Computed values

| formula | symmetry | case | functional | remark | result | expt. |
|---|---|---|---|---|---|---|
| Nb6FeRh | Pm-3 | - | PET-OMat-S (machine-learned potential) | - | minimum optical phonon frequency ω_min at the Γ point (imaginary modes negative) 121.3 1/cm | - |
| ScZrPd4Ga2 | P-6m2 | - | r2SCAN | - | enthalpy of formation -0.83 eV per atom | - |
| delafossite silver ferrite | R-3m | evaluated at temperature T = 600 K | r2SCAN+U | - | phonon frequency at which cumulative κ_lat reaches 50% of the total 99 1/cm; phonon frequency at which cumulative κ_lat reaches 90% of the total 261 1/cm | - |
| Rb2AuBi | Cmcm | - | r2SCAN+rVV10 | - | vibrational Helmholtz free energy at 50 K 9 meV per atom; vibrational Helmholtz free energy at 100 K -4 meV per atom; vibrational Helmholtz free energy at 200 K -46 meV per atom; vibrational Helmholtz free energy at 298 K -100 meV per atom; vibrational Helmholtz free energy at 600 K -310 meV per atom; vibrational Helmholtz free energy at 1000 K -648 meV per atom | - |
| RhZn4 | I4/m | - | r2SCAN | metallic, and in good metals electrons carry most of the heat | Pugh ratio (K/G) 3.01; longitudinal wave speed c_L 4.65 km/s; S-wave velocity V_S 2.23 km/s; mean acoustic wave velocity 2.51 km/s; T_D 313 K; κ_ph,min 0.89 W m⁻¹ K⁻¹ | - |
| AgC5O3NH4S | C2 | - | r2SCAN+rVV10 | - | N 2p orbital occupancy per atom 3.6; occupied N 2p band centre relative to the VBM -5.35 eV; H 1s orbital occupancy per atom 0.7; occupied H 1s band centre relative to the VBM -6.61 eV; S 3p orbital occupancy per atom 1.3; occupied S 3p band centre relative to the VBM -6.93 eV | - |
| Ir5PtIn3GeS4 | P2 | - | HSE06 | - | volume per atom 17.8 Å³ per atom | - |
| MnCo2Ni5 | Fmm2 | - | PBEsol+DMFT | - | largest lasting magnetic moment of any d shell in the paramagnetic regime 3.535 Bohr magnetons; maximum equal-time d-shell moment 3.694 Bohr magnetons | - |
| MnWO4 (manganese tungstate) | P2/c | - | Boltzmann equation in r2SCAN+U | - | κ_C/(κ_P + κ_C) at T = 300 K (r2SCAN+U phonon BTE) 5.42 %; mode-averaged phonon linewidth normalized by frequency at 300 K in r2SCAN with a Hubbard U correction 1.9 % | - |
| Mg2Ga2Se5 | P-3m1 | - | HSE06 | - | theoretical minimum direct band gap 1.38 eV; theoretical band gap with SOC 1.23 eV; theoretical lowest direct energy gap with spin–orbit effects 1.23 eV | - |
| CsGaSe3 | P21/c | cesium vacancy, at the defect's most favorable μ limit | r2SCAN+rVV10 with HSE06 band edges | further charges may be stable | formation energy in the 0 charge state with the Fermi level at the valence band maximum 0.96 eV; formation energy in the -1 charge state with the Fermi level at the valence band maximum 1.61 eV | - |
| CsNa2Si17 | Fd-3m | - | r2SCAN | - | 450 nm reflectance 37 %; 550 nm reflectance 30 %; 633 nm reflectance 23 %; 650 nm reflectance 22 % | - |
| RbCrMo2O8 | P-3 | - | r2SCAN+U | - | magnetisation μ_0M 0.17 T | - |
| Y5Mo2O12 | Pmn21 | at 300 K | r2SCAN+U | - | median free path of the heat carriers 58 nm; median group velocity of heat-carrying phonons 3.5 km/s; τ_median of heat-conducting phonons 14 ps | - |
| C6H6Se4 | P21 | - | rVV10 | - | Voigt–Reuss–Hill shear modulus 4.10 GPa; VRH Young's modulus 11.15 GPa; Poisson's ratio (Voigt–Reuss–Hill average) 0.358 | - |
| layered LiCoO2 | R-3m | - | PBEsol, Reuss's bound, as under hydrostatic pressure | - | bulk modulus B_0 152 GPa | bulk modulus 149 GPa (powder, high-pressure X-ray diffraction) |